## Mo2Os7C (P-6m2)
r²SCAN results
average volume per atom: 13.5 Å³ per atom

## LaIr2GeSi (I4mm)
r²SCAN results
average volume per atom: 18.2 Å³ per atom

## La2ScAlO6 (C2/m)
HSE results
average volume per atom: 12.0 Å³ per atom

## Mn2O3(OH) (Pm)
r2SCAN+U results
average volume per atom: 9.0 Å³ per atom

## alpha′-Ag3In (Pm-3m)
vdW-DF-C09 results
average volume per atom: 17.8 Å³ per atom
experiment: volume 17.79 Å³/atom (diffraction)

## Ba4AsCl5 (Immm)
r2SCAN+rVV10 results
average volume per atom: 35.8 Å³ per atom

## ordered Na0.5Li1.5S (Pmc2_1)
r2SCAN+rVV10 results
average volume per atom: 15.8 Å³ per atom

## NaCoGe (P4/nmm), no spin
r²SCAN results
average volume per atom: 17.6 Å³ per atom